half-Heusler TiCoSb (at 4 GPa) was studied in DFT (PBEsol), where its lowest Γ-point phonon frequency excluding acoustic modes (imaginary reported as negative) equals 248.2 1/cm, its orientation-averaged phonon thermal conductivity at 300 K equals 28.38 W/m-K and its isotopically pure lattice thermal conductivity κ_pure at 300 K, averaged over x, y and z equals 29.08 W/m-K. Measurements on TiCoSb (F-43m) at ambient pressure find a thermal conductivity of 19 W/(m K) (polycrystal, 295 K).
orthorhombic MnVF4 (Cmmm) was studied in r2SCAN meta-GGA, where its computed minimum vertical gap between the valence and conduction bands equals 1.58 eV.
Within optB86b-vdW, orthorhombic RhO(OH) (Pmn2_1) is found to have a crystallographic density Dx of 6.80 g cm⁻³.
Zr3Hg (Pm-3n) was studied in DFT (PBEsol), where its computed E_gap equals 0.00 eV.
Pt6ZnSn (Fm-3m) was studied in PET-OMAD-S (machine-learned potential), where its heat of formation equals -0.37 eV per atom.
monoclinic LiBO2 (P2_1/c) (-1.5% uniaxial strain along [001]) was studied in DFT (PBEsol), where its E(ε) − E(0) equals 0.510 meV atom⁻¹ and its axial stress under uniaxial loading (tensile positive) equals -0.616 GPa.
Within r2SCAN meta-GGA, NaSbF6 (Fm-3m) (at 3 GPa) is found to have a computed E_gap of 6.27 eV.
TiP-type ZrAs (at 8 GPa) was studied in PET-OMat-S (machine-learned potential), where its V/N equals 19.4 Å³/atom. Experimentally, ZrAs (P63/mmc) at ambient pressure has a volume of 20.16 Å³/atom (diffraction).